Formula; Space group; Method; Heat capacity at constant pressure at 300 K by a learned potential [J/(mol K)]; expt.
MgZr₂O₅; #63; a learned potential, quasi-harmonic to first order, at constant pressure, without any electrons' part, on a structure that the potential relaxed and DFT didn't; 152.0; -
Sc₂GaS₄; #12; a learned potential, quasi-harmonic to first order, at constant pressure, without any electrons' part, on a structure that the potential relaxed and DFT didn't; 156.8; -
Sc₃Al; #194; a learned potential, quasi-harmonic to first order, at constant pressure, without any electrons' part, on a structure that the potential relaxed and DFT didn't; 94.4; -
zinc-blende GaP; -; a learned potential, quasi-harmonic to first order, at constant pressure, without any electrons' part, on a structure that the potential relaxed and DFT didn't; 43.4; heat capacity = 44.2 J/(mol K) (300 K)
HfTaCo; #69; a learned potential, quasi-harmonic to first order, at constant pressure, without any electrons' part, on a structure that the potential relaxed and DFT didn't; 72.6; -
Hf₂Si; #140; a learned potential, quasi-harmonic to first order, at constant pressure, without any electrons' part, on a structure that the potential relaxed and DFT didn't; 69.6; -
MnNi₃; #221; a learned potential, quasi-harmonic to first order, at constant pressure, on a structure that the potential relaxed and DFT didn't; 93.6; -
antiperovskite Sc₃InN; -; a learned potential, quasi-harmonic to first order, at constant pressure, without any electrons' part, on a structure that the potential relaxed and DFT didn't; 109.5; -
chalcopyrite CuAlS₂; -; a learned potential, quasi-harmonic to first order, at constant pressure, without any electrons' part, on a structure that the potential relaxed and DFT didn't; 86.4; -
Ca₄Al₆O₁₂Te; #217; a learned potential, quasi-harmonic to first order, at constant pressure, without any electrons' part, on a structure that the potential relaxed and DFT didn't; 405; -
Y₂Rh₃AuHg₂; #47; a learned potential, quasi-harmonic to first order, at constant pressure, without any electrons' part, on a structure that the potential relaxed and DFT didn't; 197.6; -
half-Heusler LiZnAs; F-43m; a learned potential, quasi-harmonic to first order, at constant pressure, without any electrons' part, on a structure that the potential relaxed and DFT didn't; 69.0; -
Zn4SeS3; I-42m; a learned potential, quasi-harmonic to first order, at constant pressure, without any electrons' part, on a structure that the potential relaxed and DFT didn't; 182.4; -
KNa₂Bi; #225; a learned potential, quasi-harmonic to first order, at constant pressure, on a structure that the potential relaxed and DFT didn't; 104.4; -
Cs₂HgPdF₆; #225; a learned potential, quasi-harmonic to first order, at constant pressure, on a structure that the potential relaxed and DFT didn't; 234; -
NaBiNiO₄; #26; a learned potential, quasi-harmonic to first order, at constant pressure, on a structure that the potential relaxed and DFT didn't; 143.5; -
Na₄GeO₄; #2; a learned potential, quasi-harmonic to first order, at constant pressure, on a structure that the potential relaxed and DFT didn't; 185.4; -
LiBeTiF₇; #198; a learned potential, quasi-harmonic to first order, at constant pressure, without any electrons' part, on a structure that the potential relaxed and DFT didn't; 188; -
orthorhombic MgSiN₂; #33; a learned potential, quasi-harmonic to first order, at constant pressure, without any electrons' part, on a structure that the potential relaxed and DFT didn't; 60.4; heat capacity = 61.72 J/(mol K) (polycrystal, 300 K, adiabatic calorimetry)
Ba₄Mo₆O₁₉; #197; a learned potential, quasi-harmonic to first order, at constant pressure, without any electrons' part, on a structure that the potential relaxed and DFT didn't; 560; -
Sc2CoCu; Fm-3m; a learned potential, quasi-harmonic to first order, at constant pressure, without any electrons' part, on a structure that the potential relaxed and DFT didn't; 95.2; -
Y2GeS; I41/amd; a learned potential, quasi-harmonic to first order, at constant pressure, without any electrons' part, on a structure that the potential relaxed and DFT didn't; 94.8; -
PON; #148; a learned potential, quasi-harmonic to first order, at constant pressure, without any electrons' part, on a structure that the potential relaxed and DFT didn't; 40.8; -
NaNd₄Ga₆Al₆; #229; a learned potential, quasi-harmonic to first order, at constant pressure, on a structure that the potential relaxed and DFT didn't; 410; -